Simulation summary

Calculations on BiSeBr in Pnma with r2SCAN+rVV10 yield an E_form of -0.6 eV/atom. Calculations on the (0001) surface of Rh2Pd3 in R-3m (11.1 Å film) with PBEsol+DMFT yield a largest long-lived d-shell local moment in the paramagnetic state of 0.443 μB, a max. d-shell μ_inst of 1.394 μB and a quasiparticle mass enhancement of 1.422. With HSE06 + SOC, we obtain for the gallium antimonide/In0.4375Ga0.5625As0.4375Sb0.5625 heterojunction (substrate: GaSb(001)) a CBO (In0.4375Ga0.5625As0.4375Sb0.5625 relative to GaSb) of -0.486 eV, a VBO (GaSb relative to In0.4375Ga0.5625As0.4375Sb0.5625) of 0.181 eV, a calculated band gap E_g of GaSb of 0.589 eV and a calculated band gap E_g of In0.4375Ga0.5625As0.4375Sb0.5625 of 0.284 eV. With r2SCAN+rVV10, we obtain for K2LiInBr6 in P2_1/c a Br 4p-band center vs. VBM (occupied states) of -1.03 eV. With r2SCAN with HSE06 band edges, we obtain for N on S's site in CaHfS3 in Pnma (site 4c at 0.47 0.25 0.62, in the growth that favours it most) a defect formation energy at the valence band maximum (q = +3) of 1.28 eV, a defect formation energy at the valence band maximum (q = +2) of 1.80 eV, a defect formation energy at the valence band maximum (q = +1) of 2.54 eV and a defect formation energy at the valence band maximum (q = -1) of 2.67 eV. Experimentally, InAs (P63mc) has a thermal conductivity of 14 W/(m K) (nanostructure, 70 nm, along c, 295 K, 3-omega on suspended single nanowires). Calculations on wurtzite InAs (300 K) with r2SCAN+rVV10 yield a κ_L of 24 W/m·K, an isotopically pure lattice thermal conductivity of 24 W/m·K, a lattice thermal conductivity at a grain size of 100 nm of 7.6 W/m·K, a thermal diffusivity of the lattice of 17 mm²/s, an isochoric heat capacity per unit volume of 1.40 MJ/(m³ K) and an anharmonic phonon linewidth as a percentage of phonon frequency (weighted by heat capacity) of 1.0. With G0W0@r2SCAN, we obtain for Ag3Au3In in Cm (start: r²SCAN) an inelastic lifetime τ of 2 eV electrons in the G0W0 approximation of 16.2 fs, a G0W0 electron inelastic scattering length at 2 eV of 16.6 nm, a G0W0 hole lifetime at 2 eV of 16.3 fs, a hot-hole inelastic mean free path λ_h at 2 eV from one-shot GW of 13.2 nm and a G0W0 electron inelastic scattering length at 5 eV of 4.2 nm. Calculations on InSn2VCl8 in P-1 with r2SCAN+U+rVV10 yield a V local moment of 1.75 μB. With r2SCAN + SOC, we obtain for ordered Mg0.5Hg0.5SnP2 in I-4 (remark: The undoped crystal's own electrons and holes change the coefficient by 10 μV/K or more up to 10¹⁸ per cm³ at 900 K, and the second set's often at heavier doping and lower temperature too. Those values hang on the gap, and on giving electrons and holes the same relaxation time. r2SCAN usually makes a gap too narrow. HSE06 gives these bands a gap of 1.33 eV) a conductivity-to-relaxation-time ratio (undoped, a direction, 600 K) of 0.00034 ×10¹⁸ per Ω m s, a conductivity-to-relaxation-time ratio (undoped, a direction, 900 K) of 0.015 ×10¹⁸ per Ω m s, a σ_cc/τ at zero doping and T = 600 K of 0.00029 ×10¹⁸ per Ω m s and a σ_cc/τ at zero doping and T = 900 K of 0.013 ×10¹⁸ per Ω m s. Measurements on unstrained Si (diamond cubic, Fd-3m) find a highest zone-centre phonon of 520 cm⁻¹ (single crystal, micro-Raman). Calculations on Si in C2/m (biaxially strained by +2.4% in the (010) plane) with PET-MAD-S 1.6 (machine-learned potential) (remark: without LO-TO splitting) yield a top zone-centre optical mode of 509 1/cm. Calculations on K2Cu2GeBr6 in C2/m with r2SCAN+rVV10 yield a formation energy relative to the convex hull of 71 meV/atom, a cohesive energy (E_coh) of 3.05 eV/atom and a D_calc of 3.88 g/cm³. Calculations on Rb2Li2CaZnSe4 in C222 (+3.38% shear strain between [010] and [001]) with DFT-r2SCAN yield a lowest optical phonon frequency at Γ (imaginary shown as negative) of 44.70 1/cm, an orientationally averaged electronic relative permittivity ε_r,∞ of 4.021 and a n_∞ (orientational average) of 2.005. Calculations on NiAgB2Cl8 in P-3m1 with PBEsol+DMFT yield a largest long-lived d-shell local moment in the paramagnetic state of 0.970 μB and a max. d-shell μ_inst of 1.016 μB. Calculations on CuAsO4 in C2/m (600 K) with r2SCAN+rVV10 yield a size of cubic forces relative to harmonic forces in per cent for classical thermal motion of 18, a Γ_4ph as a percentage of Γ_total for heat-carrying phonons of 10 and a percentage contribution of tunneling to thermal conductivity of 2. With DFT-r2SCAN, we obtain for Pd2PtSb4 in C2/m a compression modulus of 99 GPa. Calculations on TiW2 in I4/mmm with EAM (force field) yield an energy relative to the P-3m1 phase of 24.14 meV/atom. Calculations on the (0001) facet of Hf9C6As4 in P-3m1 with DFT-r2SCAN yield an electron work function of 5.7 eV. With r2SCAN+rVV10 shifted to the HSE06 gap, we obtain for C12H16CdN2O8 in C2/m a n_∞ of 1.69, an ε_inf of 2.86, an index of refraction n for 589 nm light of 1.72, a zero-frequency electronic birefringence Δn(0) of 0.298, an optical anisotropy Δn (589 nm) of 0.331 and a ν_d of 30. With r2SCAN+rVV10, we obtain for C22H42Si2 in P-1 an effective mass of electrons along the crystallographic a axis of 2.3 m_e and a m_e* at 24° from the (010) plane normal of 37 m_e. Calculations on La5W2O12 in C2/m with r2SCAN+U yield a W local moment of 0.19 μB. Calculations on a film of SmRh(100) (Pm-3m) on hafnium oxide (10-1) (P2_1/c) with r2SCAN+rVV10 with HSE06 band edges (remark: this method failed a lab check: a barrier's change between two metals on one substrate; 4f levels left out) yield an electron barrier height of 0.95 eV and a hole barrier height of 4.72 eV. With HSEsol, we obtain for B2 NiMn in Pm-3m (+0.8% uniaxial strain parallel to [110]) an electronic density of states near the Fermi level (within about 0.2 eV) of 0.130 states/eV per atom, a near-E_F spin polarization of 100 %, a maximum local spin moment of 4.033 μB, an E_strain of 0.456 meV/atom and an axial stress under uniaxial loading (tensile positive) of 1.720 GPa. Calculations on MgPtSbO6 in P-31c with DFT-r2SCAN yield an average Bader volume of Mg of 5.0 Å^3, an average Bader volume of Pt of 11.8 Å^3, an average Bader volume of Sb of 9.1 Å^3 and an average Bader volume of O of 12.7 Å^3. Calculations on Ta4GaC2As in P-6m2 with DFT-r2SCAN yield an unscreened plasma frequency of 4.65 eV, a Fermi velocity v_F (rms) of 6.53 ×10⁵ m/s, a resistivity–mean free path product (ρλ) of 15.6 ×10⁻¹⁶ Ω m², a min. plasma freq. of 2.51 eV, a max. plasma freq. of 5.41 eV and a resistivity × MFP along the best axis of 11.7 ×10⁻¹⁶ Ω m².